{"formula": "Co1 Mg1 Ni1", "sg": "No. 74", "case": "double counting: fixed, kelvin: 600", "xc": "PBEsol+DMFT at 600 K with a fixed double counting, paramagnetic", "DMFT gap in the paramagnetic phase [eV]": 0.0, "mass renormalisation factor within DMFT": 2.0, "highest DMFT-calculated instantaneous local moment along the quantization axis [μB]": 1.51}
{"formula": "Ni1 O2 Pt1", "sg": "No. 166", "case": "double counting: fixed, kelvin: 600", "xc": "PBEsol+DMFT at 600 K with a fixed double counting, paramagnetic", "DMFT gap in the paramagnetic phase [eV]": 0.0, "maximum persistent local magnetic moment along one axis in the paramagnetic state (DMFT) [μB]": 1.4, "highest DMFT-calculated instantaneous local moment along the quantization axis [μB]": 1.68}
{"formula": "Fe2 Ga1 Pd4 Sb1", "sg": "No. 166", "case": "double counting: fixed, kelvin: 600", "xc": "PBEsol+DMFT at 600 K with a fixed double counting, paramagnetic", "DMFT gap in the paramagnetic phase [eV]": 0.0, "maximum persistent local magnetic moment along one axis in the paramagnetic state (DMFT) [μB]": 2.8, "highest DMFT-calculated instantaneous local moment along the quantization axis [μB]": 2.93}
{"formula": "half-Heusler MnNiAs", "case": "double counting: fixed, kelvin: 600", "xc": "PBEsol+DMFT at 600 K with a fixed double counting, paramagnetic", "DMFT gap in the paramagnetic phase [eV]": 0.0, "maximum persistent local magnetic moment along one axis in the paramagnetic state (DMFT) [μB]": 3.7, "highest DMFT-calculated instantaneous local moment along the quantization axis [μB]": 3.83}
{"formula": "rock-salt MnN", "sg": "Fm-3m", "case": "double counting: fixed, kelvin: 600", "xc": "PBEsol+DMFT at 600 K with a fixed double counting, paramagnetic", "DMFT gap in the paramagnetic phase [eV]": 0.0, "maximum persistent local magnetic moment along one axis in the paramagnetic state (DMFT) [μB]": 3.4, "highest DMFT-calculated instantaneous local moment along the quantization axis [μB]": 3.63}
{"formula": "AgNi2O4", "sg": "P2/m", "case": "double counting: following, kelvin: 600", "xc": "PBEsol+DMFT at 600 K, paramagnetic", "DMFT gap in the paramagnetic phase [eV]": 0.0, "maximum persistent local magnetic moment along one axis in the paramagnetic state (DMFT) [μB]": 1.1, "highest DMFT-calculated instantaneous local moment along the quantization axis [μB]": 1.49}
{"formula": "MnVCl5", "sg": "C2/m", "case": "double counting: following, kelvin: 600", "xc": "PBEsol+DMFT at 600 K, paramagnetic", "DMFT gap in the paramagnetic phase [eV]": 0.8, "maximum persistent local magnetic moment along one axis in the paramagnetic state (DMFT) [μB]": 4.8, "highest DMFT-calculated instantaneous local moment along the quantization axis [μB]": 4.86}
{"formula": "MnB4", "sg": "Immm", "case": "double counting: fixed, kelvin: 600", "xc": "PBEsol+DMFT at 600 K with a fixed double counting, paramagnetic", "DMFT gap in the paramagnetic phase [eV]": 0.0, "mass renormalisation factor within DMFT": 2.1, "DMFT-calculated electronic heat capacity coefficient per f.u. [mJ/(mol K²)]": 11.1, "maximum persistent local magnetic moment along one axis in the paramagnetic state (DMFT) [μB]": 0.5, "highest DMFT-calculated instantaneous local moment along the quantization axis [μB]": 1.81}
{"formula": "Ga1 O4 Ru1", "sg": "No. 109", "case": "double counting: following, kelvin: 600", "xc": "PBEsol+DMFT at 600 K, paramagnetic", "DMFT gap in the paramagnetic phase [eV]": 0.3, "maximum persistent local magnetic moment along one axis in the paramagnetic state (DMFT) [μB]": 2.3, "highest DMFT-calculated instantaneous local moment along the quantization axis [μB]": 2.60}
{"formula": "B8 Co1 Fe3", "sg": "No. 6", "case": "double counting: fixed, kelvin: 600", "xc": "PBEsol+DMFT at 600 K with a fixed double counting, paramagnetic", "DMFT gap in the paramagnetic phase [eV]": 0.0, "mass renormalisation factor within DMFT": 1.3, "DMFT-calculated electronic heat capacity coefficient per f.u. [mJ/(mol K²)]": 20.5, "maximum persistent local magnetic moment along one axis in the paramagnetic state (DMFT) [μB]": 0.2, "highest DMFT-calculated instantaneous local moment along the quantization axis [μB]": 1.68}
{"formula": "Mn1 N3 Sr3", "sg": "No. 176", "case": "double counting: fixed, kelvin: 600", "xc": "PBEsol+DMFT at 600 K with a fixed double counting, paramagnetic", "DMFT gap in the paramagnetic phase [eV]": 0.0, "mass renormalisation factor within DMFT": 2.9, "DMFT-calculated electronic heat capacity coefficient per f.u. [mJ/(mol K²)]": 47.3, "maximum persistent local magnetic moment along one axis in the paramagnetic state (DMFT) [μB]": 1.7, "highest DMFT-calculated instantaneous local moment along the quantization axis [μB]": 2.28}
{"formula": "lanthanum titanium trioxide", "sg": "No. 167", "case": "double counting: following, kelvin: 600", "xc": "PBEsol+DMFT at 600 K, paramagnetic", "DMFT gap in the paramagnetic phase [eV]": 0.0, "mass renormalisation factor within DMFT": 2.6, "DMFT-calculated electronic heat capacity coefficient per f.u. [mJ/(mol K²)]": 19.4, "maximum persistent local magnetic moment along one axis in the paramagnetic state (DMFT) [μB]": 0.6, "highest DMFT-calculated instantaneous local moment along the quantization axis [μB]": 1.34, "lab value": "LaTiO3 (Pnma): band gap 0.2 eV (300 K, optical conductivity)"}
{"formula": "CoHfGeTe2", "sg": "P4/nmm", "case": "double counting: fixed, kelvin: 600", "xc": "PBEsol+DMFT at 600 K with a fixed double counting, paramagnetic", "DMFT gap in the paramagnetic phase [eV]": 0.0, "mass renormalisation factor within DMFT": 1.6, "DMFT-calculated electronic heat capacity coefficient per f.u. [mJ/(mol K²)]": 14.7, "maximum persistent local magnetic moment along one axis in the paramagnetic state (DMFT) [μB]": 0.6, "highest DMFT-calculated instantaneous local moment along the quantization axis [μB]": 1.59}
{"formula": "La-326", "sg": "No. 139", "case": "double counting: fixed, kelvin: 600", "xc": "PBEsol+DMFT at 600 K with a fixed double counting, paramagnetic", "DMFT gap in the paramagnetic phase [eV]": 0.0, "mass renormalisation factor within DMFT": 3.1, "DMFT-calculated electronic heat capacity coefficient per f.u. [mJ/(mol K²)]": 64.3, "maximum persistent local magnetic moment along one axis in the paramagnetic state (DMFT) [μB]": 0.9, "highest DMFT-calculated instantaneous local moment along the quantization axis [μB]": 1.29}
{"formula": "Ge1 Mn1 Sc1", "sg": "No. 189", "xc": "PBEsol+DMFT at 600 K with a fixed double counting, paramagnetic", "DMFT gap in the paramagnetic phase [eV]": 0.0, "highest DMFT-calculated instantaneous local moment along the quantization axis [μB]": 3.33, "maximum persistent local magnetic moment along one axis in the paramagnetic state (DMFT) [μB]": 3.1}
{"formula": "Y2Co9Ni6Cu2", "sg": "R-3m", "case": "j: 0.44, double counting: fixed, kelvin: 600", "xc": "PBEsol+DMFT at 600 K with J = 0.44 eV and a fixed double counting, paramagnetic", "DMFT gap in the paramagnetic phase [eV]": 0.0, "mass renormalisation factor within DMFT": 1.7, "DMFT-calculated electronic heat capacity coefficient per f.u. [mJ/(mol K²)]": 246.7, "maximum persistent local magnetic moment along one axis in the paramagnetic state (DMFT) [μB]": 0.5, "highest DMFT-calculated instantaneous local moment along the quantization axis [μB]": 1.44}
{"formula": "As1 Mn3 Rh4", "sg": "No. 166", "case": "double counting: fixed, kelvin: 600", "xc": "PBEsol+DMFT at 600 K with a fixed double counting, paramagnetic", "DMFT gap in the paramagnetic phase [eV]": 0.0, "maximum persistent local magnetic moment along one axis in the paramagnetic state (DMFT) [μB]": 4.0, "highest DMFT-calculated instantaneous local moment along the quantization axis [μB]": 4.08}
{"formula": "monocalcium ferrite", "sg": "No. 15", "case": "double counting: following, kelvin: 600", "xc": "PBEsol+DMFT at 600 K, paramagnetic", "DMFT gap in the paramagnetic phase [eV]": 3.8, "maximum persistent local magnetic moment along one axis in the paramagnetic state (DMFT) [μB]": 4.7, "highest DMFT-calculated instantaneous local moment along the quantization axis [μB]": 4.75, "lab value": "CaFe2O4 (Pnma): band gap 1.9 eV (p-type)"}
{"formula": "Co1 Ni1 Se2", "sg": "No. 115", "case": "double counting: fixed, kelvin: 600", "xc": "PBEsol+DMFT at 600 K with a fixed double counting, paramagnetic", "DMFT gap in the paramagnetic phase [eV]": 0.0, "mass renormalisation factor within DMFT": 2.4, "DMFT-calculated electronic heat capacity coefficient per f.u. [mJ/(mol K²)]": 27.7, "maximum persistent local magnetic moment along one axis in the paramagnetic state (DMFT) [μB]": 1.3, "highest DMFT-calculated instantaneous local moment along the quantization axis [μB]": 1.88}
{"formula": "Fe2 O5 P1", "sg": "No. 15", "case": "double counting: following, kelvin: 600", "xc": "PBEsol+DMFT at 600 K, paramagnetic", "remark": "probably too wide", "DMFT gap in the paramagnetic phase [eV]": 4.2}
{"formula": "manganomanganic oxide", "sg": "No. 141", "case": "double counting: following, kelvin: 600", "xc": "PBEsol+DMFT at 600 K, paramagnetic", "DMFT gap in the paramagnetic phase [eV]": 1.5, "maximum persistent local magnetic moment along one axis in the paramagnetic state (DMFT) [μB]": 4.8, "highest DMFT-calculated instantaneous local moment along the quantization axis [μB]": 4.82}
{"formula": "C3 Fe7", "sg": "No. 186", "xc": "PBEsol+DMFT at 600 K with a fixed double counting, paramagnetic", "DMFT gap in the paramagnetic phase [eV]": 0.0, "mass renormalisation factor within DMFT": 2.3, "DMFT-calculated electronic heat capacity coefficient per f.u. [mJ/(mol K²)]": 94.1, "DMFT instantaneous local magnetic moment [μB]": 2.05, "long-time local moment from DMFT [μB]": 1.0}
{"formula": "Ni3 Sr2", "sg": "No. 164", "case": "double counting: fixed, kelvin: 600", "xc": "PBEsol+DMFT at 600 K with a fixed double counting, paramagnetic", "DMFT gap in the paramagnetic phase [eV]": 0.0, "mass renormalisation factor within DMFT": 1.5, "DMFT-calculated electronic heat capacity coefficient per f.u. [mJ/(mol K²)]": 13.3, "maximum persistent local magnetic moment along one axis in the paramagnetic state (DMFT) [μB]": 0.1, "highest DMFT-calculated instantaneous local moment along the quantization axis [μB]": 0.98}
{"formula": "Cr3 Ge3 Ti2 Zr1", "sg": "No. 38", "case": "double counting: fixed, kelvin: 600", "xc": "PBEsol+DMFT at 600 K with a fixed double counting, paramagnetic", "DMFT gap in the paramagnetic phase [eV]": 0.0, "mass renormalisation factor within DMFT": 3.3, "DMFT-calculated electronic heat capacity coefficient per f.u. [mJ/(mol K²)]": 148.2, "long-time local moment from DMFT [μB]": 2.0, "DMFT instantaneous local magnetic moment [μB]": 2.80}